First-principles data

[r2SCAN] γ-In2S3 in P-3m1: m*_DOS,e = 0.70 m₀, minimum directional electron effective mass = 0.28 m₀, heaviest principal electron mass = 0.41 m₀, energy separation to the next conduction band at the CBM = 3.17 eV, hole DOS mass = 6.02 m₀, lowest hole effective mass in any crystal direction = 0.41 m₀
[r²SCAN+rVV10] AlLuN₂ in P3m1: density ρ = 7.78 g/cm^3, cohesive energy per atom = 6.12 eV/atom
[PBE] orthorhombic MnP in Pnma: lattice parameter a = 5.200 angstrom, lattice parameter b = 3.170 angstrom, cell parameter along the c axis = 5.853 angstrom, density ρ = 5.915 g/cm^3, average nearest-neighbour interatomic distance = 2.267 angstrom, minimum interatomic distance = 2.267 angstrom; vs experiment: a = 5.26, b = 3.173, c = 5.916 Å (diffraction, on the paper's own axes), density = 5.706 g/cm³ (X-ray)
[r2SCAN] wurtzite MgTe, Liᵢ[0] defect, 36-atom supercell: max. displacement of host atoms = 0.255 angstrom
[r²SCAN+rVV10] LaLiO₂ in P4/nmm: ΔHf = -2.86 eV/atom
[r2SCAN] Li13Pd3 in P4/mmm: atomic volume = 16.0 A^3/atom
[r2SCAN] TiNb3C4 in Pm-3m: theoretical band-gap energy = 0.00 eV
[r2SCAN] FeMnCsF₆ in P4₁: maximum local moment m_max = 4.03 Bohr magnetons, saturation magnetic polarisation Js = 0.00 T, E(lowest non-FM order) − E(FM) = -129 meV per magnetic atom
[r2SCAN] YOsIrB2 in Fdd2: net magnetic moment μ = 0.00 Bohr magnetons per atom
[r²SCAN+U+rVV10] FeF₂ in P3̄1m: ΔHf = -2.49 eV/atom; vs experiment: FeF2 (P42/mnm): formation enthalpy = -703 kJ/mol (298 K)
[PBE] InPdLa in P6̄2m: density ρ = 8.11 g/cm^3, cohesive energy per atom = 4.23 eV/atom, DOS at the Fermi level = 0.97 per eV per atom
[r2SCAN] K2BiGaF6 in P2/m: net magnetic moment μ = 0.00 Bohr magnetons per atom
[PBEsol] NbSi in Cmcm, wavelength: 1550, thickness: 10: lowest principal plasma energy = 4.64 eV, 1550 nm reflectivity = 70 %, −Re(ε)/Im(ε) at a wavelength of 1550 nm = 0.43, lightness L* = 77, CIELAB red–green component = -1, yellowness (b*) = 6
[r2SCAN] lizardite-type Co₃Si₂O₉H₄ in P31m: atomic volume = 10.0 A^3/atom
[r2SCAN] Be₂Ru₃La in P6/mmm: maximum local moment m_max = 0.81 Bohr magnetons, saturation magnetic polarisation Js = 0.00 T, magnitude of the spin polarisation of the Fermi-level density of states = 0.0 %, E(lowest non-FM order) − E(FM) = -1 meV per magnetic atom
[HSE06 defect energies in mass action] 4H polytype of SiC containing 10^17.5 Al dopant atoms/cm³ after growth at 1500 °C with anion share 1: log10 of the free hole concentration p in cm⁻³ = 16.71, supersaturation Δμ = -1.19 eV